Computed values

Task: estimate the HSE06+D3 result for Cd3 Ge2 Hg1 S8 (P4̄).
Answer: calculated band-gap energy (incl. SOC) 2.87 eV and signed distance to the hull of all other phases (positive above) 9 meV/atom

Task: estimate the r2SCAN's bands with HSE06's correction to the gap (with spin-orbit coupling) result for Cu1 Te2 Y1 (P3m1) (temperature: 600, carriers: electrons, doping: 19).
Answer: calculated band-gap energy (incl. SOC) 0.91 eV
In experiments on Cu1 Te2 Y1 (low-temperature trigonal, P-3m1), the band gap is 0.6 eV (ceramic).

Task: estimate the HSEsol result for Ag16Cd7SnSi8Se24S8 (Cm).
Answer: calculated band-gap energy (incl. SOC) 1.63 eV, density 5.39 g/cm^3 and signed distance to the hull of all other phases (positive above) 33 meV/atom

Task: estimate the DFT-r2SCAN result for K2 O12 Ta3 W1 (R3̄m).
Answer: calculated band-gap energy (incl. SOC) 0.00 eV

Task: estimate the r2SCAN+rVV10 result for BaPdAuSb2 (P21/m).
Answer: calculated band-gap energy (incl. SOC) 0.00 eV

Q: What does DFT-r2SCAN give for Ta1 Ti4 Zn5 (P4/mmm)?
A: The calculated band-gap energy (incl. SOC) is 0.00 eV.

Task: estimate the DFT-r2SCAN result for parkerite-type Ni₃Bi₂Se₂.
Answer: calculated band-gap energy (incl. SOC) 0.00 eV

Q: What does DFT-HSE06 give for PtAuSb (C2/m)?
A: The calculated band-gap energy (incl. SOC) is 0.00 eV.

Q: What does DFT-r2SCAN give for Ag2 Au1 Y3 (P3̄m1)?
A: The calculated band-gap energy (incl. SOC) is 0.00 eV.

Q: What does DFT-r2SCAN give for Ba3 In2 Pt4 Zn2 (P3̄m1)?
A: The calculated band-gap energy (incl. SOC) is 0.00 eV.

Task: estimate the r2SCAN+rVV10 result for Ac1 Cs4 La3 Te8 (R3̄m).
Answer: calculated band-gap energy (incl. SOC) 1.67 eV

Q: What does DFT-r2SCAN give for Al3 Mn1 Pt12 (P4/mmm)?
A: The calculated band-gap energy (incl. SOC) is 0.00 eV.

Q: What does DFT-HSE06 give for As1 Bi2 Sb1 (R3m)?
A: The calculated band-gap energy (incl. SOC) is 0.00 eV.

Q: What does r2SCAN+rVV10 give for Cu1 Ta1 Te3 (Pnma)?
A: The calculated band-gap energy (incl. SOC) is 0.00 eV.

Q: What does DFT-r2SCAN give for S6 Tl2 Zr3 (C2/m)?
A: The calculated band-gap energy (incl. SOC) is 0.00 eV.

Q: What does r2SCAN+rVV10 give for MnTeS4 (P2/m)?
A: The calculated band-gap energy (incl. SOC) is 0.00 eV.

Task: estimate the DFT-HSE06 result for a random alloy of Ga1.5Rh0.5O3 (R-3c).
Answer: calculated band-gap energy (incl. SOC) 3.50 eV

Task: estimate the DFT-r2SCAN result for Al2 Ni3 Ta1 (P4/mmm).
Answer: calculated band-gap energy (incl. SOC) 0.00 eV

Task: estimate the DFT-HSE06 result for a configurationally random alloy of SrHfₓZr₁₋ₓO₃ (x = 0.5) (I4/mcm) (remark: The cell didn't keep the structure that is given, since the atoms of one kind of site moved 0.35 Å together, so its values are those of a distorted form).
Answer: calculated band-gap energy (incl. SOC) 5.41 eV and calculated smallest direct gap 5.70 eV

Q: What does r2SCAN+rVV10 give for Cm₄O₃Br₄ (Pmm2)?
A: The calculated band-gap energy (incl. SOC) is 0.72 eV.

Q: What does DFT-r2SCAN give for Ni2 Sc5 Te1 (I4/mcm)?
A: The calculated band-gap energy (incl. SOC) is 0.00 eV.

Task: estimate the DFT-r2SCAN result for Au3 Rh1 Zn4 (P4/mmm).
Answer: calculated band-gap energy (incl. SOC) 0.00 eV

Q: What does r2SCANh give for Bi1 Ga7 Mg4 N16 Sn4 (I4̄)?
A: The calculated band-gap energy (incl. SOC) is 0.51 eV, the density is 5.96 g/cm^3 and the signed distance to the hull of all other phases (positive above) is 149 meV/atom.

Q: What does DFT-r2SCAN give for As3 Cu2 O1 U2 (P4/nmm)?
A: The calculated band-gap energy (incl. SOC) is 0.00 eV.

Task: estimate the DFT-HSE06 result for a configurationally random alloy of Pt(Se₁₋ₓSₓ)₂ (x = 0.757) (P3̄m1).
Answer: calculated band-gap energy (incl. SOC) 0.99 eV and calculated smallest direct gap 1.53 eV

Q: What does r2SCAN+rVV10 give for Cr2 Ga1 Mn1 Te6 (R3)?
A: The calculated band-gap energy (incl. SOC) is 0.00 eV.

Task: estimate the r2SCANh result for Be16 O1 S7 Te8 (I4̄).
Answer: calculated band-gap energy (incl. SOC) 2.80 eV, density 4.18 g/cm^3 and signed distance to the hull of all other phases (positive above) 145 meV/atom

Q: What does DFT-r2SCAN give for Nb2 Sb1 Ta1 (P4₂/mmc)?
A: The calculated band-gap energy (incl. SOC) is 0.00 eV.

Task: estimate the DFT-r2SCAN result for LaYAu4 (C2/m).
Answer: calculated band-gap energy (incl. SOC) 0.00 eV

Q: What does DFT-HSE06 give for Nb2 Si1 Te4 (P2/m)?
A: The calculated band-gap energy (incl. SOC) is 0.00 eV.
As measured, Nb2 Si1 Te4 (monoclinic layered, P21/c) has a band gap of 0.3 eV (single crystal, 77 K, ARPES).

Task: estimate the DFT-r2SCAN result for Ba2 In1 Pd4 Sb3 (P4̄m2).
Answer: calculated band-gap energy (incl. SOC) 0.00 eV

Task: estimate the DFT-HSE06 result for gold(I) phosphide (Pmmn).
Answer: calculated band-gap energy (incl. SOC) 0.00 eV